Simulation summary

Formula  Symmetry  System  lab value  Functional  Remark  Result
ordered GeTe0.5Se0.5  Pmc21, #26  -  -  hybrid DFT (HSE06)  -  calculated energy band gap 0.78 eV
cubic cesium hexaiodozirconate  -  biaxially strained by +1.6% in the (001) plane  -  PBE0@PBE  -  calculated lowest direct bandgap 3.670 eV
B2 AgSc  Pm-3m, #221  +2% uniaxial deformation along [001]  -  DFT (PBEsol)  -  frequency of the lowest Γ-point optical mode (negative values denote imaginary frequencies) 166.3 1/cm; phonon-limited basal-plane resistivity at 300 K 21.78 micro-ohm cm; c-axis resistivity due to electron-phonon scattering at 300 K 23.34 micro-ohm cm; electron-phonon coupling constant λ 0.394; mean free path le of conduction electrons at 300 K 4.798 nm
Sn2CuAu  P-3m1, #164  -  -  revPBE  -  elastic stiffness c13 47.71 GPa; elastic stiffness c33 127.7 GPa; elastic stiffness c44 35.29 GPa; Hill-averaged Poisson ratio 0.353; polycrystalline P-wave velocity 3.271 km/s; transverse acoustic velocity vT in polycrystalline form 1.558 km/s
RuLuO4  P2/c, #13  -  -  DFT (r2SCAN)  -  calculated density 8.01 g cm⁻³; energy relative to competing phases 23 meV/atom; atomization energy per atom 5.92 eV per atom
AuRb2Br  P4/mmm, #123  -  -  DFT (r2SCAN)  -  calculated density 5.32 g cm⁻³; atomization energy per atom 2.69 eV per atom
SrCN2  I4/mcm  -  SrCN2 (phase not stated): formation enthalpy = -72.5 kcal/mol (298 K)  hybrid DFT (HSE06)  -  heat of formation -0.80 eV per atom
SiPCl  R3m, #160  -  -  r2SCAN+rVV10  -  heat of formation -0.71 eV per atom
Ga2BeTe4  I-4, #82  -  -  r2SCAN+rVV10  -  minimum optical phonon frequency at q = 0 68 1/cm; highest Γ-point phonon frequency including LO–TO splitting 462 1/cm; Pekar factor 1/ε∞ − 1/ε_0 0.0226
ZrY2O5  P21/m, #11  -  -  DFT (r2SCAN)  -  calculated density 5.25 g cm⁻³; atomization energy per atom 7.34 eV per atom
cubic disodium molybdate  -  start: r²SCAN  optical gap = 4.57 eV (absorption edge from [F(R)hv]^2 plot, UV-Vis diffuse reflectance)  GW (G₀W₀@r2SCAN)  -  calculated energy band gap 7.47 eV
TcMnO3  R-3, #148  -  -  r2SCAN+U  -  energy relative to competing phases -12 meV/atom
YTe (yttrium monotelluride)  P-6m2, #187  -  -  DFT (PBEsol)  -  heat of formation -1.35 eV per atom
BiSbAs  P3m1, #156  -  -  r2SCAN+rVV10  -  total magnetic moment per atom 0.00 μ_B/atom
ordered Hf0.5Zr0.5N  P-6m2, #187  -  -  DFT (r2SCAN)  without LO-TO splitting  top zone-centre optical mode 637 1/cm
WC-type TaC  P-6m2  -  TaC (Fm-3m): volume = 11.04 Å³/atom (diffraction)  DFT (PBEsol)  -  atomic volume 11.3 A^3/atom
AlSiCN  P3m1, #156  -  -  DFT (r2SCAN)  -  calculated density 3.24 g cm⁻³; energy relative to competing phases 38 meV/atom; atomization energy per atom 6.09 eV per atom
InCaBr3  Cmcm, #63  -  -  hybrid DFT (HSE06)  -  calculated minimum vertical gap between the valence and conduction bands 3.98 eV
Li6O(PO4)Cl  F-43m  -  -  r2SCAN+rVV10  -  calculated minimum vertical gap between the valence and conduction bands 6.31 eV
CuMo2O7  P-1  -  -  DFT (r2SCAN)  -  atomic volume 11.9 A^3/atom
Ti2RuMo  P4/mmm  -  -  DFT (r2SCAN)  without LO-TO splitting  top zone-centre optical mode 331 1/cm
WTaSi4  Cmmm, #65  -  -  DFT (r2SCAN)  -  calculated density 9.48 g cm⁻³; energy relative to competing phases 44 meV/atom; atomization energy per atom 6.11 eV per atom; DOS at the Fermi level 0.22 per eV per atom
TaRb3S4  Pnma, #62  -  -  DD-r2SCANH with spin-orbit coupling  -  excess of the smallest direct bandgap over the fundamental bandgap at the DD-r2SCANH level 0.00 eV
alpha-beryllia  -  biaxially strained by -1.5% in the (0001) plane  unstrained BeO (P63mc): volume = 6.90 Å³/atom (diffraction)  DFT (r2SCAN)  -  atomic volume 6.7 A^3/atom